Calculated properties

compound  space group  system  theory  remark  result  measured
RuSrTeO$_{6}$  P312  -1.6% uniaxial strain along [0001]  HSE06 hybrid DFT  -  lowest optical-branch frequency at the BZ center (negative for an imaginary mode) 125.0 cm-1  -
SnBaO$_{2}$  P2$_{1}$/c  -  r2SCAN + spin-orbit coupling  -  undoped electrical conductivity over relaxation time at 900 K 0.00010 ×10¹⁸ per Ω m s  -
Sr$_{2}$Sb$_{2}$O$_{2}$S$_{3}$  C2/m  +2.4% biaxial strain in the (001) plane, other dimensions held  DD-RSH-CAM  -  calculated band gap E$_{g}$ 1.8 eV  unstrained Sr2Sb2O2S3 (P21/c): band gap = 2.44 eV (powder, diffuse reflectance)
YSeF (yttrium fluoroselenide)  P6$_{3}$/mmc  (10$\bar{1}$0)-oriented surface, 10.5 Å film  DFT (PBEsol)  -  surface ionization potential (IP) 6.3 eV  -
CuNiLa$_{2}$Si$_{4}$  Amm2  -  PBEsol+DMFT  -  largest long-lived d-shell local moment in the paramagnetic state 0.039 Bohr magnetons; largest unscreened (instantaneous) d-shell local moment 0.983 Bohr magnetons; quasiparticle mass renormalization 1.045  -
Zn$_{5}$Mg$_{3}$S$_{5}$Te$_{3}$  P3m1  -  r2SCAN meta-GGA  without LO-TO splitting  maximum zone-center phonon frequency (no LO-TO splitting) 385 cm-1  -
half-Heusler BiPdLa  -  -  r2SCAN+rVV10  -  hull distance 0.0 meV per atom; atomization energy per atom 4.83 eV/atom; mass per unit volume 9.23 g/cm^3; formation energy per atom including spin-orbit coupling -1.068 eV/atom  -
CaCsClBr$_{2}$  Cmcm  -  r2SCAN meta-GGA  -  bulk modulus K 21 GPa  -
ZnRbIF$_{2}$  Cmcm  -  HSE06 hybrid DFT  -  calculated band gap E$_{g}$ 4.3 eV  -
IrPt$_{3}$S$_{8}$  R$\bar{3}$m  -  r2SCAN+rVV10  -  imaginary dielectric function ε$_{2}$ (interband only) at 0.5 eV 21; imaginary dielectric function ε$_{2}$ (interband only) at 0.75 eV 9.9; imaginary dielectric function ε$_{2}$ (interband only) at 1 eV 4.3; imaginary dielectric function ε$_{2}$ (interband only) at 1.25 eV 4.4; imaginary dielectric function ε$_{2}$ (interband only) at 1.5 eV 5.8; imaginary dielectric function ε$_{2}$ (interband only) at 2 eV 7.2  -
K$_{2}$Mg(CO$_{3}$)$_{2}$ (potassium magnesium carbonate)  R$\bar{3}$m  -  RPBE  -  shear modulus (isotropic average) 22.0 GPa; isotropic modulus of elasticity E 54.5 GPa; Poisson coefficient ν in the isotropic approximation 0.241; elastic stiffness coefficient c$_{11}$ 118 GPa; elastic stiffness coefficient c$_{12}$ 41.7 GPa; elastic stiffness coefficient c$_{13}$ 10.2 GPa  -
PtMoVTi  F$\bar{4}$3m  -  optB88-vdW  -  DOS near E$_{F}$ (about ±0.2 eV) 1.226 states/eV per atom; mean Fermi velocity ⟨v$_{F}$⟩ 2.300 10⁵ m/s  -
GaRuSr  P4/nmm  -  r2SCAN meta-GGA  -  average Bader charge of Sr 1.25 e; average Bader charge of Ru -0.90 e; average Bader charge of Ga -0.36 e  -
Nb$_{5}$Ti  Cmmm  -  r2SCAN meta-GGA  -  σ$_{abs}$/V for a small spherical nanoparticle in water at λ = 400–700 nm 14 μm²/μm³; σ$_{abs}$/V for a small spherical nanoparticle in water at λ = 700–1350 nm 3.7 μm²/μm³  -
InAgTi  -  (11$\bar{2}$0) thin film, about 9 Å thick  HSE12s  -  DOS near E$_{F}$ (about ±0.2 eV) 0.747 states/eV per atom  -
Pu$_{2}$UK$_{3}$S$_{6}$  C2/m  -  r2SCAN+rVV10  -  electron effective mass along the a axis 3.0 m_e; b-axis electron effective mass 6.8 m_e  -